Simulation summary

## monoclinic Ca$_2$Ag$_7$AuP$_4$ in Pm, -2.4% biaxial strain in the (001) plane
r2SCAN results
electronic DOS in a window of about ±0.4 eV centered on the Fermi energy: 0.165 states/eV per atom
E$_{strain}$: 9.837 meV/atom
mean in-plane stress (negative in compression): -3.467 GPa

## monoclinic TaPt$_2$SeS$_4$Te in Cm
r²SCAN+D3(BJ) results
electronic DOS in a window of about ±0.4 eV centered on the Fermi energy: 0.232 states/eV per atom
E$_{mix}$ (ref. TaPt$_2$Se$_5$Te and TaPt$_2$S$_5$Te, both Cm): -17.91 meV/atom

## rhombohedral ScInTe$_2$ in R3m
PBEsol results
electronic DOS in a window of about ±0.4 eV centered on the Fermi energy: 0.244 states/eV per atom

## monoclinic K$_2$GaBC$_2$ in C2/m
r2SCAN results
electronic DOS in a window of about ±0.4 eV centered on the Fermi energy: 0.133 states/eV per atom
highest zone-center phonon frequency of the computed cell: 963.5 cm^-1
E$_{mix}$ (ref. KBC and KGaC, both P63/mmc): 114.6 meV/atom

## Y2AuZn in Pmma
OFR2 results
electronic DOS in a window of about ±0.4 eV centered on the Fermi energy: 0.702 states/eV per atom

## LaIr2B2N in I4/mmm, P substituting for N, 1 in 5
r²SCAN+D3(BJ)+SOC results
electronic DOS in a window of about ±0.4 eV centered on the Fermi energy: 0.160 states/eV per atom

## MgZr2Pt4Zn in R3m, R3m order with 25% unlike pairs
r2SCAN results
electronic DOS in a window of about ±0.4 eV centered on the Fermi energy: 0.475 states/eV per atom
ΔE relative to the R$\bar{3}$m ordered structure (100% unlike pairs): 60.68 meV/atom

## tetragonal Pd$_6$Pt$_2$ZnCd$_3$ in I4mm
LDA results
electronic DOS in a window of about ±0.4 eV centered on the Fermi energy: 0.757 states/eV per atom

## Ti5Zn2Al in I4/mmm, Nb substituting for Ti (next to 4 Al and 8 Ti), 1 in 20
BEEF-vdW results
electronic DOS in a window of about ±0.4 eV centered on the Fermi energy: 1.060 states/eV per atom

## triclinic Re$_4$Al$_{11}$ in P$\bar{1}$, neutral Al vacancy (VAl) (site 4 of 6), 30-atom cell
TM results
electronic DOS in a window of about ±0.4 eV centered on the Fermi energy: 0.389 states/eV per atom

## tetragonal TiCrC in P4/nmm
PBEsol results
electronic DOS in a window of about ±0.4 eV centered on the Fermi energy: 0.344 states/eV per atom
highest zone-center phonon frequency of the computed cell: 683.7 cm^-1

## orthorhombic Cu$_2$SiSe$_3$ in Imm2, neutral Se antisite on the Cu site (SeCu), 30-atom cell
HSEsol results
electronic DOS in a window of about ±0.4 eV centered on the Fermi energy: 0.205 states/eV per atom

## ZrAuGa2 in P4/mmm, neutral Zr-on-Au antisite, 32-atom cell
r2SCAN results
electronic DOS in a window of about ±0.4 eV centered on the Fermi energy: 0.354 states/eV per atom

## monoclinic strontium molybdate(IV) in C2/m
TPSS results
electronic DOS in a window of about ±0.4 eV centered on the Fermi energy: 0.380 states/eV per atom

## tetragonal TiRuAl$_5$ in P4/mmm
r2SCAN results
electronic DOS in a window of about ±0.4 eV centered on the Fermi energy: 0.400 states/eV per atom

## monoclinic Ti$_3$Ta$_2$Nb$_2$Ru$_7$ in Pm, neutral Ru vacancy (VRu) (site 3 of 7), 28-atom cell
HSE06 results
electronic DOS in a window of about ±0.4 eV centered on the Fermi energy: 0.385 states/eV per atom

## tetragonal NbW$_3$Si$_8$ in P4/mmm
SCAN results
electronic DOS in a window of about ±0.4 eV centered on the Fermi energy: 0.188 states/eV per atom

## K2NiF4-type Sr$_2$FeO$_4$, spins parallel
PBEsol results
electronic DOS in a window of about ±0.4 eV centered on the Fermi energy: 0.379 states/eV per atom
DOS spin polarization near E$_F$: -63.41 %
maximum atom-resolved spin moment: 2.609 μB
measured: Sr2FeO4 (I4/mmm): ordered moment 2.65 μB (for Fe, 1.8 K, neutron powder diffraction)

## paramontroseite vanadium dioxide, Ca substitutional on vanadium (Ca$_{\mathrm{V}}$), 1 in 8
vdW-DF-cx results
electronic DOS in a window of about ±0.4 eV centered on the Fermi energy: 0.384 states/eV per atom
DOS spin polarization near E$_F$: 69.42 %
net spin magnetization integrated over the cell: 4.973 μB
maximum atom-resolved spin moment: 1.321 μB

## Nb3Si2 in P4/mbm, Li substituting for Si, 6.25% Li
r2SCAN results
electronic DOS in a window of about ±0.4 eV centered on the Fermi energy: 0.495 states/eV per atom

## Sr2Pd2In3 in C2/m
PBEsol results
electronic DOS in a window of about ±0.4 eV centered on the Fermi energy: 0.509 states/eV per atom

## trigonal PbCa$_2$CuSi$_2$O$_8$ in P$\bar{3}$m1
revTPSS results
electronic DOS in a window of about ±0.4 eV centered on the Fermi energy: 0.179 states/eV per atom
DOS spin polarization near E$_F$: -99.77 %
maximum atom-resolved spin moment: 0.715 μB

## monoclinic Si$_8$CGe$_7$ in Pm
HSE06 results
electronic DOS in a window of about ±0.4 eV centered on the Fermi energy: 0.037 states/eV per atom

## trigonal MoCrC$_2$ in P$\bar{3}$m1, Ni substitutional on Cr (NiCr) (site 1 of 2), 1 in 8
PBEsol results
electronic DOS in a window of about ±0.4 eV centered on the Fermi energy: 0.510 states/eV per atom

## triclinic In$_3$GaTe$_3$Se in P1
r2SCAN results
electronic DOS in a window of about ±0.4 eV centered on the Fermi energy: 0.381 states/eV per atom

## Ta2RuCo3 in P63/mmc, neutral Ta vacancy, 36-atom cell
PBEsol results
electronic DOS in a window of about ±0.4 eV centered on the Fermi energy: 1.177 states/eV per atom
net spin magnetization integrated over the cell: 0.000 μB
maximum atom-resolved spin moment: 0.000 μB
DOS spin polarization near E$_F$: -0.11 %

## MgTi2Sn in P4/mmm
r²SCAN+rVV10 results
electronic DOS in a window of about ±0.4 eV centered on the Fermi energy: 0.914 states/eV per atom

## hexagonal MgRh$_6$SiAs$_3$ in P$\bar{6}$m2
r2SCAN results
electronic DOS in a window of about ±0.4 eV centered on the Fermi energy: 0.433 states/eV per atom

## orthorhombic MnFeSi$_8$ in Cmmm
HSE06 results
electronic DOS in a window of about ±0.4 eV centered on the Fermi energy: 0.196 states/eV per atom
DOS spin polarization near E$_F$: -1.12 %
maximum atom-resolved spin moment: 2.105 μB

## hexagonal Zr$_2$BTe in P6$_3$/mmc, Br substitutional on Te (BrTe), 25% Br
HSE06 results
electronic DOS in a window of about ±0.4 eV centered on the Fermi energy: 0.328 states/eV per atom

## orthorhombic CoPt$_2$NiAl$_4$ in Pmmm
HSE06 results
electronic DOS in a window of about ±0.4 eV centered on the Fermi energy: 0.238 states/eV per atom
DOS spin polarization near E$_F$: 2.78 %
maximum atom-resolved spin moment: 1.524 μB

## monoclinic Sr$_3$CaRh$_8$ in Cm, neutral Rh vacancy (VRh) (site 2 of 4), 36-atom cell
HSE06 results
remark: doubtful: the average over energy may be far from the value at the Fermi level itself, and can even change the other way
electronic DOS in a window of about ±0.4 eV centered on the Fermi energy: 0.561 states/eV per atom